Reported measurements

When SrCuSF (P4/nmm, 8 atoms per cell, diffraction) is measured, the conventional cell volume is 135.6 Å³, or 16.95 Å³ per atom.
Researchers measured Y2Mn2O7 (Fd-3m, 88 atoms per cell, 298 K, diffraction) and found that its conventional cell volume is 973.2 Å³, or 11.06 Å³ per atom.
Researchers measured CsBe4Al4B12O28 (P-43m, Z = 1, diffraction) and found that its conventional cell volume is 392.1 Å³, or 8.00 Å³ per atom.
When CoO (B1, Fm-3m, Z = 4) is measured, the conventional cell volume is 76.71 Å³, or 9.59 Å³ per atom.
When BaTiO3 (tetragonal, P4mm, Z = 1, phase stable 263-397 K) is measured, the conventional cell volume is 64.41 Å³, or 12.88 Å³ per atom.
Researchers measured Si6Cl10O7 (P21/m, Z = 2, 203 K, diffraction) and found that its conventional cell volume is 1031 Å³, or 22.41 Å³ per atom.
Researchers measured KAuF4 (I4/mcm, 24 atoms per cell, powder diffraction) and found that its conventional cell volume is 408.3 Å³, or 17.01 Å³ per atom.
Researchers measured UO3 (ReO3 type, Pm-3m, Z = 1, unstable form) and found that its conventional cell volume is 71.78 Å³, or 17.95 Å³ per atom.